Simulation summary

According to r²SCAN, Na2BrCl3 [C2/m] has a density of 2.49 g/cm³, an energy above competing phases of 16 meV/atom and a cohesive energy of 2.64 eV/atom.

At the GGA-PBE level, InGaP2 [P-4m2] (on the lattice of InGaAs2) (remark: doubtful) shows a shear modulus (Hill average) of 32.17 GPa, a Young's modulus (Hill average) of 71.77 GPa, an elastic constant C11 of 78.22 GPa, an elastic constant C12 of 1.55 GPa, an elastic constant C13 of 13.63 GPa and an elastic constant C33 of 65.74 GPa.

As measured, MnMoO4 (C2/m) has a formation enthalpy of -1190 kJ/mol, or -2.06 eV/atom (298 K, thermochemical tables). At the r2SCAN+U+rVV10 level, wolframite-type MnMoO4 [P2/c] shows an energy of formation of -2.1 eV per atom.

According to HSE, tetragonal LiLuO2 (lithium lutetium oxide) [I41/amd, No. 141] has a calculated least direct gap of 5.75 eV, a density of 7.40 g/cm³ and an energy above competing phases of 14 meV/atom.

According to GGA-PBEsol, cubic potassium tantalate [Pm-3m, No. 221] (biaxially strained by -2.4% in the (001) plane) has a lowest optical phonon at the zone centre (negative if imaginary) of -150.1 cm⁻¹.

In the lab, Pb2Al0.5Sb1.5O6.5 (alloy, cubic, Fd-3m) shows a density of 8.45 g/cm³ (powder, calculated from X-ray cell). At the r²SCAN level, rhombohedral AlPb4Sb3O13 [R3m, No. 160] shows a density of 8.38 g/cm³, an energy above competing phases of -11 meV/atom and a cohesive energy of 4.55 eV/atom.

Experiment gives Sr2GeS4 (monoclinic, P21/m) a density of 3.56 g/cm³ (calculated from X-ray cell). According to r2SCAN+rVV10, Sr2GeS4 [P21] has a density of 3.57 g/cm³, an energy above competing phases of -50 meV/atom and a cohesive energy of 4.55 eV/atom.

At the r2SCAN+rVV10 level, orthorhombic K2Cd3As4 (potassium cadmium arsenide) [Ibam, No. 72] shows an energy of formation of -0.4 eV per atom.

At the r²SCAN level, rhombohedral Cs3GdCu2S4 (cesium gadolinium copper sulfide) [R-3m, No. 166] shows a largest atomic moment of 6.97 μB, a magnetisation of 0.00 T and a lead of parallel spins over the best other order of -2 meV per magnetic atom.

At the VASP (PBE+U) level, the Ca-O defect in Al13Ga23N36 shows a level above the valence edge of 0.4571 eV, a log10 of the hole capture coefficient of -6.79 cm³/s, a DLTS peak temperature of 220 K and a luminescence energy of 3.02 eV.

According to GGA-PBEsol, Ni-site Au (next to 6 Si) in orthorhombic WNiSi (tungsten nickel silicide) [Amm2, No. 38] (8.33% Au substitution) has a density of states within about 0.4 eV of the Fermi level of 0.603 states/eV per atom.

According to r²SCAN, wurtzite boron phosphide [P63mc, No. 186] (biaxially strained by +0.5% in the (0001) plane) has a hole mass (harmonic mean over directions) of 0.342 m_e, an energy relative to the unstrained cell of 0.804 meV/atom and a mean in-plane stress, positive in tension of 2.377 GPa.

At the r2SCAN+rVV10 level, orthorhombic H3O5KS [Pna21, No. 33] shows a density of 2.26 g/cm³, an energy above competing phases of 30 meV/atom and a cohesive energy of 4.01 eV/atom.

At the PBEsol+DMFT at 600 K with a fixed double counting level, Pd2MnSn [Fm-3m] (double counting: fixed, kelvin: 600) shows a magnetic ions' share of the states at the poorer edge of the gap by DMFT, taken as 0 if there is no gap or a wide band sets it of 0.0 %.

At the PBEsol+DMFT at 600 K level, rhombohedral Mn6LaSiO12 [R-3, No. 148] (double counting: following, kelvin: 600) shows a magnetic ions' share of the states at the poorer edge of the gap by DMFT, taken as 0 if there is no gap or a wide band sets it of 0.0 % and a mean lasting moment of the Mn atoms by DMFT of 4.1 μB.

At the GGA-PBEsol level, tetragonal LuYAl2O6 (lutetium yttrium aluminum oxide) [P4/mmm, No. 123] (at 16 GPa) shows a volume of 9 Å³ per atom.

According to HSE (33% exact exchange), SnSe, doped with 10^18.65 cm⁻³ Na, grown at 430 °C with anion share 1 has an acceptor level of 0.00300 eV.

According to GGA-PBEsol, tetragonal ordered MgS0.25Te0.75 [P-4m2, No. 115] (biaxially strained by -0.75% in the (001) plane) has a calculated smallest direct gap of 2.042 eV.

At the GGA-PBEsol level, rhombohedral KScO2 (potassium scandium oxide) [R-3m, No. 166] shows a lowest optical phonon at the zone centre (negative if imaginary) of 127.0 cm⁻¹, a mean lattice thermal conductivity at 300 K of 9.160 W/(m K), a lattice thermal conductivity across the c axis at 300 K of 10.55 W/(m K), a lattice thermal conductivity along the c axis at 300 K of 6.382 W/(m K) and a mean lattice thermal conductivity at 300 K with a single isotope of each element of 9.229 W/(m K).

At the LDA+SOC level, cubic beryllium carbide [Fm-3m, No. 225] shows a calculated smallest direct gap of 4.042 eV.

According to r²SCAN, monoclinic TlBa2PaO6 (thallium barium protactinium oxide) [P21/c, No. 14] has a volume of 17 Å³ per atom.

According to GGA-PBE, tetragonal EuCo2P2 (europium cobalt phosphide) [I4/mmm, No. 139] has a density of 7.13 g/cm³, an energy above competing phases of -87 meV/atom, a cohesive energy of 4.72 eV/atom and a states at Fermi level of 0.91 per eV per atom.

At the HSE06@PBE level, a freestanding sheet of HfSSe (+1.6% equibiaxial in-plane strain) (remark: doubtful) shows an ionization potential of 6.4 eV.

According to GGA-PBEsol, KZn4AsP2 [R-3m] has a net moment of 0.0 μB per atom.

According to r2SCAN+rVV10, cubic Na2NiCl6 (sodium nickel chloride) [Fm-3m, No. 225] has a density of 2.68 g/cm³, an energy above competing phases of 99 meV/atom and a cohesive energy of 2.95 eV/atom.

According to PBE+D3(BJ), the (11-20) facet of rhombohedral AuSbTe2 [R3m, No. 160] (4.1 Å thick film) has a surface ionization energy of 4.0 eV.

At the r2SCAN+rVV10 level, orthorhombic GdSeCl [Pmmn, No. 59] shows a density of 5.15 g/cm³, an energy above competing phases of 40 meV/atom and a cohesive energy of 5.13 eV/atom.

According to r2SCAN+rVV10, orthorhombic FeSc4I4 (iron scandium iodide) [Ibam, No. 72] has a net moment of 0.0 μB per atom.

Experiment gives Bi2Sn2Se5 (orthorhombic) a density of 6.7046 g/cm³ (calculated from X-ray cell). At the r2SCAN+rVV10 level, monoclinic Bi2Sn2Se5 (bismuth tin selenide) [C2/m, No. 12] shows a density of 6.52 g/cm³ and a cohesive energy of 3.25 eV/atom.

According to r²SCAN, rhombohedral lithium osmate [R-3c, No. 167] has an energy of formation of -1.5 eV per atom.

At the r²SCAN level, NiTa2S5 [Cmcm] shows a volume of 21 Å³ per atom.

According to r²SCAN, hexagonal Pt2Si3 (platinum silicide) [P63/mmc, No. 194] has an energy of formation of -0.5 eV per atom.